Simulation summary

Compound  Space group  System  Theory  Remark  Result  experiment
copper aluminum telluride (CuAl₅Te₈)  P-42m  -  r2SCAN+rVV10  -  elastic constant (C11) 57.8 GPa; elastic constant (C12) 33.4 GPa; elastic constant (C13) 27.4 GPa; elastic constant (C33) 57.3 GPa; elastic constant (C44) 28.6 GPa; elastic constant (C66) 35.1 GPa  -
Gd2InSbO7  Imma  -  r²SCAN  -  sizes of spin moments (with spin-orbit coupling, Gd) 6.82 μB  -
HfNbMn4  P63mc  (11-22) surface  r²SCAN  -  surface energy 2.17 J/m²  -
zinc telluride (ZnTe₅)  Cmmm  -  r2SCAN+rVV10  -  resistivity times mean free path along worst axis 35.1 ×10⁻¹⁶ Ω m²  -
yttrium nickel tin germanide (Y₂Ni₄SnGe₃)  P-4m2  -  r²SCAN  -  elastic constant (C11) 201 GPa; elastic constant (C12) 66.4 GPa; elastic constant (C13) 109 GPa; elastic constant (C33) 177 GPa; elastic constant (C44) 54.0 GPa; elastic constant (C66) 46.5 GPa  -
InZrTe2  P-3m1  -  r2SCAN+rVV10  -  formation energy -0.74 eV per atom  -
intermetallic La₄RuAg₃  Pmm2  -  r²SCAN  -  density of states within about 0.2 eV of the Fermi level 0.775 states/eV per atom; shear modulus (Hill average) 13.59 GPa; Young's modulus (Hill average) 37.58 GPa; Poisson's ratio (Hill average) 0.383; longitudinal speed of sound in a polycrystal 3.116 km/s; transverse speed of sound in a polycrystal 1.356 km/s  -
calcium platinum oxide (CaPt₃O₄)  Pm-3n  -  r²SCAN  -  bulk modulus 208 GPa  -
intermetallic Ba₃Cu₂Ga₃  C2/m  -  r²SCAN  -  states at the Fermi level per eV per atom of its element (Ba 5d) 0.58; states at the Fermi level per eV per atom of its element (Cu 3d) 0.12; states at the Fermi level per eV per atom of its element (Ga 4s) 0.049; states at the Fermi level per eV per atom of its element (Ga 4p) 0.86  -
WNbTa₂Ge₂Si₆  I4mm  -  GGA-PBEsol  -  bulk modulus 190 GPa  -
intermetallic Sr₃InSn₃  C2/m  -  r²SCAN  -  plasma frequency 1.20 eV; rms Fermi velocity 2.43 ×10⁵ m/s; resistivity times mean free path 94.0 ×10⁻¹⁶ Ω m²; lowest plasma frequency 1.04 eV; highest plasma frequency 1.33 eV; resistivity times mean free path along best axis 85.4 ×10⁻¹⁶ Ω m²  -
intermetallic Zr₇Ir₃  P6₃mc  -  r²SCAN  -  absorption of a small sphere in water (400 to 700 nm) 14 μm²/μm³; absorption of a small sphere in water (700 to 1350 nm) 4.4 μm²/μm³  -
strontium nickel iron fluoride (SrNiFeF₇)  C2  -  PBE+U  -  largest spin moment on one atom 4.410 μB  -
SnIrRhLaP  P4/nmm  -  r²SCAN  -  mean interband ε2 from 800 to 2500 nm 23  -
BaAu2P4  Fddd  C on P's site  HSE  -  transition level above valence band (+1/0) 0.22 eV; transition level below conduction band (+1/0) 0.47 eV; transition level above valence band (0/-1) 0.61 eV; transition level below conduction band (0/-1) 0.08 eV  -
intermetallic YGa₂Al₂  I4/mmm  -  r²SCAN  -  highest vibration at Γ, without the longitudinal shift 302 cm⁻¹; lowest optical vibration 91 cm⁻¹; frequency of Y in step with its own copies 112 cm⁻¹  -
indium mononitride  -  +3% uniaxial strain along [1-100]  GFN1-xTB (tight binding)  -  volume 17.6 Å³ per atom  unstrained InN (P63mc): volume 15.39 Å³/atom (diffraction)
α-V2O5  Pmmn  at 300 K  r2SCAN+rVV10  -  median free path (heat carriers) 16 nm; median speed (heat carriers) 3.3 km/s; median lifetime (heat carriers) 5.0 ps  -
scandium iron boride (ScFe₄B₂)  Cmmm  -  r²SCAN  -  resistivity times mean free path along worst axis 14.5 ×10⁻¹⁶ Ω m²; spin polarisation of current 20 %  -
TaCaAsO₆  P-31c  -  r²SCAN  -  volume 12.4 Å³ per atom  -
yttrium molybdate  Pba2  strontium on the yttrium site (Sr_Y)  r2SCAN, against HSE06's band edges  -  defect's acceptor level, above the valence-band top 1.24 eV; defect's deepest level, from the nearer band edge 1.24 eV  -
wurtzite ZnS  P63mc  Cu on Zn's site  r2SCAN with HSE06 band edges  further charges may be stable  zero phonon line (electron capture at charge 0) 1.94 eV; relaxation energy (electron capture at charge 0) 0.23 eV; mean phonon energy (electron capture at charge 0) 29 meV; lower bound on the Huang Rhys factor (electron capture at charge 0) 8.0; classical barrier to nonradiative capture (electron capture at charge 0) 3.16 eV; emission peak if radiative (electron capture at charge 0) 1.71 eV  -
thorium iridium silicide (ThIrSi₃)  I4mm  -  r²SCAN  -  mean Bader charge (Th) 1.87 e; mean Bader charge (Ir) -2.35 e; mean Bader charge (Si) 0.16 e  -
intermetallic ScZr₂Al  P4/mmm  -  r²SCAN  -  electrons per atom (filled shells, Sc 3d) 1.8; band centre from the Fermi level (filled shells, Sc 3d) -1.30 eV; electrons per atom (filled shells, Zr 4d) 3.2; band centre from the Fermi level (filled shells, Zr 4d) -1.41 eV; electrons per atom (filled shells, Al 3p) 2.5; band centre from the Fermi level (filled shells, Al 3p) -2.16 eV  -
C₇H₉FO₂  C2/c  -  r2SCAN+rVV10  -  electron density of states mass 4.5 m_e; effective density of conduction states at 300 K 2.4e+20 per cm³; distance to the next conduction band 0.00 eV; hole mass 3.6 m_e; hole density of states mass 7.0 m_e; effective density of valence states at 300 K 4.6e+20 per cm³  -
francium rubidium fluoride (Fr₄Rb₃F₈)  C2/m  -  r²SCAN  -  mean Bader charge (Fr) 0.95 e; mean Bader charge (Rb) 0.90 e; mean Bader charge (F) -0.81 e  -
Sr2CrSbO6  I4/m  -  r2SCAN+U  -  energy above hull 0.0 meV/atom; density 6.03 g/cm³; formation energy with spin-orbit coupling -2.614 eV/atom  -
nickel telluride (Ni₅Te₄)  I4/m  -  r²SCAN  -  electrons per atom (filled shells, Ni 3d) 8.9; band centre from the Fermi level (filled shells, Ni 3d) -1.95 eV; electrons per atom (filled shells, Te 5s) 1.9; band centre from the Fermi level (filled shells, Te 5s) -12.28 eV; electrons per atom (filled shells, Te 5p) 4.3; band centre from the Fermi level (filled shells, Te 5p) -4.32 eV  -
Y2PtPd  Fm-3m  -  vdW-DF3-opt2  -  lowest optical phonon at the zone centre (negative if imaginary) 64.28 cm⁻¹  -
cadmium monosulfide  R3m  -  r2SCAN + spin-orbit coupling  -  undoped conductivity over relaxation time (a, 900 K) 0.00032 ×10¹⁸ per Ω m s; undoped conductivity over relaxation time (c, 900 K) 0.00032 ×10¹⁸ per Ω m s  -
C₁₀H₈Cl₂HgN₂S₂  C2/c  -  r2SCAN+rVV10  -  electron density of states mass 9.6 m_e; effective density of conduction states at 300 K 7.5e+20 per cm³; distance to the next conduction band 0.00 eV; hole mass 7.4 m_e; hole density of states mass 9.7 m_e; effective density of valence states at 300 K 7.6e+20 per cm³  -
intermetallic Ti₂Au₂Zn  I4/mmm  -  r²SCAN  -  shear modulus 42 GPa; Young's modulus 116 GPa  -